formula; symmetry; system; functional; result; lab value
Ni2Mn5O12; P-1; -; PBE; lead of parallel spins over the best other order -117 meV per magnetic atom; -
CrB-type nickel monoboride; -; biaxial ε_∥ = -1.6%, (100) plane; r2SCAN; volume 7.8 Å³ per atom; unstrained NiB (Cmcm): volume = 8.02 Å³/atom (diffraction)
UWO6; P-1; -; r2SCAN+rVV10; formation energy -2.75 eV per atom; -
Zn3Ga2Te2O12; P1; -; r2SCAN; "density 5.83 g/cm³; cohesive energy 4.07 eV/atom"; -
BaSi6ON8; Pnnm; -; r2SCAN; "density 3.76 g/cm³; energy above competing phases 18 meV/atom"; -
Li7Ba2Au; Amm2; -; PBEsol; volume 26.2 Å³ per atom; -
EuNi2Pt3H3; P6mm; -; r2SCAN; "density 12.98 g/cm³; cohesive energy 4.31 eV/atom; states at Fermi level 0.75 per eV per atom"; -
MnGe(BO3)2; R-3; double counting: following, kelvin: 600; PBEsol+DMFT at 600 K; "magnetic ions' share of the states at the poorer edge of the gap by DMFT, taken as 0 if there is no gap or a wide band sets it 8 %; mean lasting moment of the Mn atoms by DMFT 4.9 μB"; -